compound, symmetry, case, functional, remark, result, experimental value
Sc₅Zr₄N₁₀ (scandium zirconium nitride), "C2/m, No. 12", (010) surface, "PET-MAD, on structures that it relaxed and DFT didn't", "on (010), with the saddle 0.97 eV below the gas", "dissociative adsorption barrier of gas-phase H₂O (MLIP, on MLIP-relaxed structures) 0.00 eV", -
Hf₂NiP (hafnium nickel phosphide), "P2₁/m, No. 11", -, r2SCAN meta-GGA, -, D(EF) with spin-orbit interaction 0.51 per eV per atom; E_coh with spin-orbit coupling 6.04 eV/atom, -
Zr3NbN3, Cmcm, -, r2SCAN meta-GGA, -, ΔHf -1.60 eV/atom, -
double perovskite tricalcium tungstate, -, -, PBE+D3, -, ΔHf -2.90 eV/atom, "formation enthalpy -2933 kJ/mol, or -3.0399 eV/atom (298 K)"
InGaSe₃ (indium gallium selenide), "Cc, No. 9", "(010) surface, thickness t = 6.0 Å", GGA-PBEsol, -, CBM depth below vacuum 4.40 eV, -
HfPd2Pt, P4/mmm, -, r2SCAN meta-GGA, -, elastic constant C11 322 GPa; elastic constant C12 174 GPa; elastic constant C13 156 GPa; elastic constant C33 314 GPa; elastic constant C44 115 GPa; elastic constant C66 126 GPa, -
Ca₅Si₂As, "I4/mcm, No. 140", -, r2SCAN meta-GGA, -, B/G 1.31; longitudinal acoustic velocity 5.89 km s⁻¹; transverse sound velocity 3.62 km s⁻¹; average sound velocity 4.00 km s⁻¹; TD 400 K; κ_min 0.83 W m-1 K-1, -
MgSiAsP, "Cc, No. 9", hole-type charge carriers, r2SCAN+SOC, -, Seebeck coefficient at 300 K and a carrier concentration of 1e+18 cm⁻³ 406 uV/K; Seebeck coefficient at 300 K and a carrier concentration of 1e+19 cm⁻³ 228 uV/K; Seebeck coefficient at 300 K and a carrier concentration of 1e+20 cm⁻³ 142 uV/K; Seebeck coefficient at 300 K and a carrier concentration of 1e+21 cm⁻³ 93 uV/K, -
ZrTiNi₂Ge₂ (zirconium titanium nickel germanide), "R3m, No. 160", -, r2SCAN+rVV10, -, calculated smallest direct gap 1.153 eV, -
SrYAgTe2S, Cmcm, at 300 K, r2SCAN+rVV10, -, lattice contribution to the thermal conductivity along a within one grain of size 100 nm 1.7 W m-1 K-1; lattice contribution to the thermal conductivity along b within one grain of size 100 nm 0.93 W m-1 K-1; c-axis κph within one 100 nm crystallite 1.2 W m-1 K-1, -
Ag₂NaTa₃O₉ (silver sodium tantalum oxide), "P3̄m1, No. 164", -, optB86b-vdW, doubtful, electron effective mass m* 0.42 m0, -
SrCaMgH6, P3m1, -, HSEsol, -, calculated band-gap energy 3.16 eV, -
In₃GaN₄ (indium gallium nitride), "Pmn2₁, No. 31", -, "r2SCAN with the gap of HSE06, with independent particles", -, film k at 193 nm 1.22; refractive index n of the film at 193 nm 2.31, -
a-GeSbSe (atomic ratio Ge:Sb:Se = 6:34:60), -, -, r2SCAN+rVV10, a learned potential made the glass; this method failed its lab check; its conductivities tend to be low, AF thermal conductivity at 300 K 0.164 W m-1 K-1; 300 K thermal diffusivity 0.128 mm²/s, -
intermetallic Cu₃Au₄, "I4/mmm, No. 139", -, r2SCAN meta-GGA, -, D(EF) with spin-orbit interaction 0.29 per eV per atom, -
La2NiAuZn, P21/m, -, r2SCAN meta-GGA, -, elastic constant C11 77.3 GPa; elastic constant C12 54.5 GPa; elastic constant C13 53.5 GPa; elastic constant C22 89.4 GPa; elastic constant C23 69.5 GPa; elastic constant C33 81.2 GPa, -
hafnium fluoride (HfF₄), "P4₂/m, No. 84", -, r2SCAN meta-GGA, -, E_coh with spin-orbit coupling 5.98 eV/atom, HfF4 (C2/c): cohesive energy 5.97 eV per atom (heats of formation)
CaCrGe₃ (calcium chromium germanide), "P6₃/mmc, No. 194", -, r2SCAN meta-GGA, -, "resistivity × MFP, worst axis 418 ×10⁻¹⁶ Ω m²", -
LaInO3, Imma, -, GGA-PBEsol, -, volume per atom 14.0 Å3/atom, "LaInO3 (Pnma): volume 13.97 Å³/atom (295 K, diffraction)"
La₂PtPdP₂ (lanthanum platinum palladium phosphide), "P6̄m2, No. 187", -, GGA-PBEsol, -, lowest q = 0 optical phonon frequency ν_opt (minus sign if imaginary) 44.41 cm⁻¹, -
Ga₂GeO₅, "Cmcm, No. 63", "Ga self-interstitial, in the growth environment that most promotes this defect", r2SCAN with HSE06 band edges, further charges may be stable, formation energy with the Fermi level at midgap -0.33 eV, -
intermetallic LaMg₅Rh₂, "Immm, No. 71", -, r2SCAN meta-GGA, -, energy width ΔE of the hyperbolic window 0.00 eV; mean imaginary part of the interband dielectric function from 800 to 2500 nm 46, -
KBiP₂S₇, "P2₁/c, No. 14", -, r2SCAN+rVV10, -, shear modulus of elasticity 12.4 GPa; Young's modulus E 31.9 GPa; Poisson's ratio 0.29; mass density 3.34 g cm⁻³; hydrostatic bulk modulus 24.6 GPa; AU 0.74, -
VPd3Pt4, I4/mmm, -, r2SCAN meta-GGA, -, absolute local spin moment on V including SOC 1.03 Bohr magnetons, -